Simulation summary

formula; symmetry; case; lab value; method; remark; result
Cu2NiTiO4; P2/m; -; -; r²SCAN+U; -; volume 11.2 Å³/atom
Tl2PbGeSe4; I-42m; -; -; DFT (r2SCAN); -; "density 7.08 g/cm³; energy above competing phases 44 meV/atom; cohesive energy 3.10 eV/atom"
Sn2GeSe6; P-31m; sheet, 1 layer; -; PET-OMAD-S+D3(BJ) (machine-learned potential); -; cleavage energy 0.59 J/m2
rock-salt TiC; Fm-3m; -; Poisson's ratio = 0.19, longitudinal speed of sound = 10.09 km/s (ceramic, 96% dense, pulse-echo ultrasonic), transverse speed of sound = 6.1 km/s (ceramic, 96% dense, pulse-echo ultrasonic), Debye temperature = 860 K (calorimetric); DFT (r2SCAN); -; "Poisson's ratio (Hill average) 0.204; longitudinal speed of sound in a polycrystal 10.32 km/s; transverse speed of sound in a polycrystal 6.296 km/s; elastic Debye temperature 955.7 K"
intermetallic NaPtPb; P4/nmm; -; -; DFT (r2SCAN); -; energy of formation -0.32 eV/atom
intermetallic Ir5PtBe4; P4/mmm; -; -; DFT (r2SCAN); -; calculated band gap 0.00 eV
TaCoP (tantalum cobalt phosphide); Pnma; -; -; DFT (PBEsol); -; net moment 0.00 μB/atom
Ta2O5 (tantalum oxide); C2; -; Ta2O5 (Amm2): band gap = 4.0 eV (powder, diffuse reflectance); hybrid DFT (HSE06); -; calculated least direct gap 4.42 eV
Bi2O2Se; I4/mmm; (001) in-plane biaxial strain of +1.5%; unstrained Bi2O2Se (I4/mmm): volume = 18.49 Å³/atom (diffraction); DFT (PBEsol); -; volume 18.6 Å³/atom
TlSbP2S6; P21; -; band gap = 2.34 eV (powder, diffuse reflectance); HSEsol; -; "calculated least direct gap 2.70 eV; calculated band gap with spin-orbit coupling 2.56 eV; density 3.99 g/cm³; energy above competing phases -12 meV/atom"
CoBe4Si (cobalt beryllium silicide); F-43m; -; -; DFT (r2SCAN); -; net moment 0.00 μB/atom
CoVAsO6; P42nm; -; -; DFT (PBE); -; "density 5.44 g/cm³; energy above competing phases 70 meV/atom; cohesive energy 5.06 eV/atom"
intermetallic Li2OsZn3; P-3m1; -; -; DFT (r2SCAN); -; "density 8.16 g/cm³; cohesive energy 2.70 eV/atom; states at Fermi level 0.27 per eV per atom"
intermetallic Rb2Au7; P-3m1; -; -; DFT (r2SCAN); -; "density 12.64 g/cm³; energy above competing phases 115 meV/atom; cohesive energy 2.97 eV/atom; states at Fermi level 0.25 per eV per atom"
KLu2AuO4; P-3m1; -; -; r²SCAN+rVV10, at 300 K with vibrations; -; volume at 300 K with vibrations by r2SCAN 15.35 Å³ per atom
Lu2Si3O9; P-62m; -; -; hybrid DFT (HSE06); -; calculated band gap 5.99 eV
KZr3C2O2; P3m1; wavelength: 633, thickness: 10; -; PBEsol, for the best-conducting or the mean polarisation; -; "energy of the lowest plasmon for the best-conducting or the mean polarisation 1.27 eV; photon energy at which transitions between bands give an ε2 of 1 for the best-conducting or the mean polarisation 1.36 eV"
intermetallic Li9Ir5Ga4; P-3m1; -; -; DFT (r2SCAN); -; calculated band gap 0.00 eV
intermetallic La5Pt3; I4/mcm; -; -; DFT (PBE); -; volume 28.0 Å³/atom
rutile TiO2; P42/mnm; -; -; DFT (PBE); -; highest zone-centre vibration of the computed cell 770.0 cm⁻¹
SmCo2B2 (samarium cobalt boride); C2/c; -; -; DFT (r2SCAN); 4f moments left out; net moment 0.00 μB/atom
KCuCdTe2 (potassium copper cadmium telluride); I-4m2; -; -; r²SCAN+rVV10; -; energy of formation -0.59 eV/atom
LuScSi2O7; C2; (010) in-plane biaxial strain of +1.6%; -; PW91; -; mean electron mass 2.38 m_e
Sr2NiSi (strontium nickel silicide); P63/mmc; -; -; DFT (r2SCAN); -; bulk modulus 26 GPa